Cs4BaCaH8 (Cmmm) was studied in r2SCAN+U ΔSCF, scaled to measurement, where its estimated energy of the first Ce³⁺ 4f–5d absorption band equals 2.17 eV.

Within PBEsol ΔSCF, scaled to measurement, Al1 Ca1 Ge1 La1 N4 (P2₁) is found to have an estimated energy of the first Ce³⁺ 4f–5d absorption band of 2.41 eV.

Within PBEsol ΔSCF, scaled to measurement, barium selenite (P2₁/m) is found to have an estimated energy of the first Ce³⁺ 4f–5d absorption band of 3.92 eV.

Within r2SCAN+U ΔSCF, scaled to measurement, N-wollastonite (YSiO2N) (C2/c) is found to have an estimated energy of the first Ce³⁺ 4f–5d absorption band of 3.38 eV.

Within r2SCAN+U ΔSCF, scaled to measurement, YAP (yttrium orthoaluminate) is found to have an estimated energy of the first Ce³⁺ 4f–5d absorption band of 4.14 eV.

Within r2SCAN+U ΔSCF, scaled to measurement, Ca11Al14O32 (C2) is found to have an estimated energy of the first Ce³⁺ 4f–5d absorption band of 3.11 eV.